Computed values

Task: estimate the r2SCAN meta-GGA result for V6PtSn [Pm-3, #200].
Answer: V–V nearest-neighbor distance 2.36 angstrom, nearest-neighbour V–Pt distance 2.71 angstrom and nearest-neighbour V–Sn distance 2.75 angstrom

Q: What does r2SCAN meta-GGA give for Ca2Au2Ga [Immm]?
A: The compression modulus is 63 GPa.

Task: estimate the r²SCAN+rVV10 result for BaAu2SnBi [P21/m, #11].
Answer: volume-normalized absorption cross section of a small nanosphere in water (400–700 nm) 19 μm²/μm³ and volume-normalized absorption cross section of a small nanosphere in water (700–1350 nm) 6.9 μm²/μm³

Task: estimate the r²SCAN+U (on a learned potential's structures, which DFT didn't relax again where its forces were small, with any size correction from that potential's own relaxations) result for Gd2MoO6 [C2/c, #15].
Answer: 3D migration barrier of interstitial H 1.023 eV

Q: What does HSE06 hybrid DFT give for LiCr2AsO6 [R3, #146]?
A: The maximum absolute site-projected moment within Cr spheres is 2.51 Bohr magnetons.

Q: What does r2SCAN meta-GGA give for Sr2MgPd4As3 [P-4m2, #115]?
A: The nearest-neighbour Pd–As distance is 2.49 angstrom, the nearest-neighbour Mg–Pd distance is 2.61 angstrom and the nearest-neighbour Sr–As distance is 3.28 angstrom.

Task: estimate the r²SCAN+rVV10 result for BaCaSb4 [Pm, #6].
Answer: stiffness coefficient c46 0.1 GPa

In the lab, NaMgSb (P4/nmm) shows a volume of 27.57 Å³/atom (diffraction).
Task: estimate the r²SCAN+rVV10 result for NaMgSb [P4/nmm, #129].
Answer: V/N 27.1 A^3/atom

Task: estimate the r2SCAN meta-GGA result for BiAlTeO6 [P-31c] (at 300 K).
Answer: cubic-to-harmonic force ratio in percent at classical thermal displacements 12, four-phonon share of heat-carrying phonon scattering in per cent 6 and percentage of lattice thermal conductivity from wave-like tunnelling 6

Q: What does r²SCAN+rVV10 give for Pb3Bi2S6 [C2/m]?
A: The stiffness coefficient c46 is 0.5 GPa.

Task: estimate the HSE06 hybrid DFT result for RbLiZnS2 [I-4m2, #119].
Answer: computed electronic band gap 3.70 eV

Q: What does r²SCAN+rVV10 with HSE06 band edges give for a fcc Au(111)/trigonal AlPO4(0001) Schottky contact (remark: this method failed a lab check: a barrier's change between two metals on one substrate)?
A: The Schottky barrier to the conduction band is 3.97 eV and the Schottky barrier to the valence band is 3.87 eV.

Q: What does r²SCAN shifted to the HSE06 gap give for Tl2MgO4 [Imma, #74]?
A: The refractive index at 589 nm for light polarized along a is 2.39, the refractive index at 589 nm for light polarized along b is 2.62 and the refractive index along the c axis at 589 nm is 2.57.

Q: What does r2SCAN meta-GGA give for CaIrP [I41md, #109]?
A: The compression modulus is 124 GPa.

Task: estimate the DFT (PBEsol) result for platinum on the zinc site (Pt_Zn) in ilmenite-type ZnGeO3 (1 of 8 replaced).
Answer: substitution energy 5.03 eV

Q: What does r²SCAN+rVV10 give for Na6HgTe4 [Imm2]?
A: The mercury 5d occupation number per atom is 10, the band center ε_5d − E_VBM of occupied Hg states is -6.88 eV, the tellurium 5s occupation number per atom is 1.8, the band center ε_5s − E_VBM of occupied Te states is -10.03 eV, the tellurium 5p occupation number per atom is 5.2 and the band center ε_5p − E_VBM of occupied Te states is -1.35 eV.